| formula | space group | system | functional | remark | result | observed |
|---|---|---|---|---|---|---|
| GaSbO4 | I4_1md | - | r²SCAN+rVV10 | - | ρ_calc 6.62 g/cm3; energy above the convex hull of competing phases -106 meV per atom; cohesive energy (E_coh) 4.74 eV per atom | GaSbO4 (tetragonal, P42/mnm): density 6.54 g/cm³ (powder, experimental density) |
| graphite (C) | P6_3/mmc | B_C center (site 1 of 2), substituted fraction x = 1/36 | rev-vdW-DF2 | doubtful | total magnetic moment per cell 0.176 μ_B; maximum site-projected spin moment 0.011 μ_B | - |
| LiAg2VO4 | I-4 | - | r²SCAN+rVV10 | - | computed band gap 1.75 eV | - |
| Sr2AtBrF2 | P4mm | - | r²SCAN+rVV10 | - | E_f -3.22 eV per atom | - |
| YScS2 | P-6m2 | - | isotropic Eliashberg theory in r²SCAN | - | superconducting T_c within the isotropic approximation to Eliashberg theory 0.0 K | - |
| ordered In0.25Ga0.5Al0.25As | P-4m2 | - | PBE+D3 | - | hole eff. mass (directional harmonic avg.) 0.068 m_0 | - |
| Na2OsTaO6 | P2_1/c | - | r²SCAN+rVV10 | - | ρ_calc 7.57 g/cm3; energy above the convex hull of competing phases 8 meV per atom; cohesive energy (E_coh) 5.83 eV per atom; total DOS at the Fermi energy 0.05 per eV per atom | - |
| Ba2YTaO6 | Fm-3m | - | r²SCAN | without LO-TO splitting | highest optical phonon frequency at Γ 826 cm⁻¹ | - |
| Sc(BH4)H2 | P-3 | - | PBE | - | volume per atom 8.9 Å³/atom | - |
| ordered LuSi0.5Ge0.5 | Pmn2_1 | - | LDA | - | ρ_calc 9.613 g/cm3; nearest-neighbor distance averaged over all atoms 2.662 angstrom; unit-cell edge length a 3.740 angstrom; lattice parameter b 7.580 angstrom; length of lattice vector c 5.492 angstrom; average distance from the Lu site to its 7 nearest neighbors 2.900 angstrom | - |
| FeBr2 | I-42d | - | r²SCAN+U+rVV10 | - | maximum local magnetic moment 3.54 μ_B; net magnetization 0.00 T; energy gain of the FM state over the most stable alternative spin configuration -25.8 meV per magnetic atom | FeBr2 (CdI2 type, P-3m1): ordered moment 4.4 μB (for Fe, extrapolated to 0 K); FeBr2 (P-3m1): saturation moment per atom 1.416 μB (in a saturating field, 4.2 K, magnetization above the metamagnetic transition at 3.15 T) |
| BiSbSe3 | R3m | 2D slab, 3 ML | PBE+D3(BJ) | - | energy of cleavage 0.41 J/m^2 | - |
| CdAs4 | P2_1/c | - | r²SCAN | - | ρ_calc 5.57 g/cm3; cohesive energy (E_coh) 2.59 eV per atom; total DOS at the Fermi energy 0.009 per eV per atom | - |
| Sc3Ru3BAs2 | P-62m | - | r²SCAN | - | ρ_calc 7.43 g/cm3; energy above the convex hull of competing phases -37 meV per atom; cohesive energy (E_coh) 5.79 eV per atom; total DOS at the Fermi energy 0.19 per eV per atom | - |
| RuRhAgTi | F-43m | - | PBEsol | without LO-TO splitting | highest optical phonon frequency at Γ 208 cm⁻¹ | - |
| bcc Rb | - | - | PBEsol | - | unit-cell edge length a 5.567 angstrom; ρ_calc 1.645 g/cm3; nearest-neighbor distance averaged over all atoms 4.821 angstrom; Rb–neighbour distance averaged over the 8 closest atoms 4.821 angstrom | a = 5.7 Å (bcc, A2, 273 K), density 1.53 g/cm³ (cubic) |